Simulation summary

| formula | space group | case | lab value | theory | remark | result |
|---|---|---|---|---|---|---|
| ilmenite-type MnTiO3 | - | - | volume = 10.89 Å³/atom (diffraction) | DFT (r2SCAN) | - | atomic volume 11 Å³/atom |
| Sc3InO | P63/mmc, No. 194 | - | - | DFT (r2SCAN) | - | magnetization M 0.3 Bohr magnetons per atom |
| TaC(100)/single-layer ZrS3 contact | - | - | - | r2SCAN+rVV10 | - | work of adhesion W_adh for rigid separation 0.791 J m⁻²; interface distance d 2.952 Å; contact work function 3.668 eV; vacuum level with the sheet relative to that without it 1.001 eV |
| W5MoTe12 | P-62m, No. 189 | - | - | hybrid DFT (HSE06) | - | calculated VBM–CBM gap 1.4 eV |
| KLiMnO2 | C2/m | - | - | r2SCAN+U | - | magnetization M 0.0 Bohr magnetons per atom |
| SrCaSn2O6 | Pmn21, No. 31 | - | - | DFT (r2SCAN) | - | avg. Bader charge (Sr) 1.62 e; avg. Bader charge (Ca) 1.62 e; avg. Bader charge (Sn) 2.57 e; avg. Bader charge (O) -1.40 e |
| NiGaSi | F-43m | - | - | DFT (r2SCAN) | - | 3p orbital population per Si atom (occupied states) 2.8; occupied Si 3p band center relative to the Fermi level -4.07 eV |
| CrAl8 | I4/mmm, No. 139 | - | - | DFT (r2SCAN) | - | Cr magnetic moment 3.01 μB |
| Ba2In2O5 | P4/mmm, No. 123 | Hg_In defect, site fraction 1/8 | - | PBEsol0 | - | calculated highest occupied to lowest unoccupied eigenvalue gap 0.000 eV |
| C11H18INO | P-1, No. 2 | - | - | r2SCAN+rVV10 | - | calculated smallest direct gap 3.90 eV; calculated electronic band gap Eg with SOC included 3.75 eV |
| TiFe2Co2Au | Imm2, No. 44 | biaxially strained by +2% in the (001) plane | - | DFT (r2SCAN) | doubtful | atomic volume 13 Å³/atom |
| Y3AuO6 | P-1, No. 2 | - | - | DFT (r2SCAN) | - | centroid of the Y-projected phonon DOS 189 cm⁻¹; centroid of the Au-projected phonon DOS 156 cm⁻¹; centroid of the O-projected phonon DOS 423 cm⁻¹ |